Simulation summary

We ran PET-OMat-S (machine-learned potential) on TiRu3Al2 [Cmmm] and found that its B_0 is 198 GPa.
We ran r²SCAN on monoclinic Ca2CuGe2 [C2/m, #12] and found that its elastic constant C46 is 6.4 GPa.
We ran rVV10 on triclinic As2TeSeBr2 [P1, #1] (remark: doubtful) and found that its hole eff. mass (directional harmonic avg.) is 0.631 mₑ.
When tetragonal Mg3Pd12In [P4/mmm, #123] is calculated with r²SCAN, the Pd–Pd nearest-neighbor distance is 2.77 Å, the nearest-neighbour Mg–Pd distance is 2.78 Å and the nearest-neighbour Pd–In distance is 2.79 Å.
We ran r2SCAN + spin-orbit coupling on holes in LaY3Sc4O12 [Pm] and found that its Seebeck coefficient at 900 K and a carrier concentration of 1e+18 cm⁻³ is 824 uV/K, its Seebeck coefficient at 900 K and a carrier concentration of 1e+19 cm⁻³ is 626 uV/K, its Seebeck coefficient at 900 K and a carrier concentration of 1e+20 cm⁻³ is 428 uV/K and its Seebeck coefficient at 900 K and a carrier concentration of 1e+21 cm⁻³ is 236 uV/K.
We ran r2SCAN+rVV10 on tetragonal TiSiTe [P4/nmm, #129] and found that its DOS at E_F is 0.32 per eV per atom.
We ran r2SCAN+U on orthorhombic BaYb2CoO5 [Pnma, #62] and found that its V/N is 13.4 Å³/atom. Experimentally, it has a volume of 13.37 Å³/atom (diffraction).
We ran r2SCAN+rVV10 on P-3m1 SrMg2As2(10-11) on P-3m1 CaMg2As2(10-11) and found that its W_sep is 1.38 J/m2, its shortest interatomic distance across the interface is 2.64 Å and its interface dipole potential step ΔV is -0.355 eV.
We ran r2SCAN+D3(BJ) on a sheet of trigonal antimony telluride [P-3m1, #164] (number of layers: 3) and found that its mean NN distance is 3.026 Å, its vertical distance between the top and bottom atoms is 28.57 Å and its mean interlayer distance is 10.60 Å.
When a ZrSi2 (001)/TiSi (110) junction is calculated with r2SCAN+rVV10, the W_sep is 2.26 J/m2, the shortest interatomic distance across the interface is 2.34 Å and the contact potential difference (CPD) is 0.324 eV.
We ran r²SCAN on orthorhombic CaCuAl3 [Pnma, #62] and found that its average QTAIM charge of Ca is 1.29 e, its average QTAIM charge of Cu is -2.69 e and its average QTAIM charge of Al is 0.46 e.
When rhombohedral Cs3RhF6 [R-3, #148] is calculated with GAM, the E_form is -2.39 eV/atom.